DFT-r2SCAN gives La3Mg2Pd3 [P63/mcm] an E_f of -0.66 eV per atom.
DFT-r2SCAN gives marcasite-type RuSb2 [Pnnm] an E_f of -0.29 eV per atom. Measurements on it find a formation enthalpy of -50.4 kJ/mol (by direct synthesis calorimetry).
DFT-r2SCAN gives Hf4Ti3In2PbB6N2 [R-3m] an E_f of -1.01 eV per atom.
DFT-PBEsol predicts that tetragonal Nb4 Ta3 Ti1 [No. 123] has an E_f of 0.02 eV per atom.
HSE06+D3 gives tetragonal Cu1 La1 O1 S1 [No. 129] an E_f of -2.29 eV per atom.
DFT-r2SCAN predicts that rhombohedral Na4 Pu1 S8 Tb3 [No. 166] has an E_f of -2.09 eV per atom.
DFT-HSE06 gives orthorhombic Cs1 H4 Pt2 Rb3 [No. 38] an E_f of -0.34 eV per atom.
r2SCAN+rVV10 gives trigonal Bi2 Cl9 Tl3 [No. 150] an E_f of -1.21 eV per atom.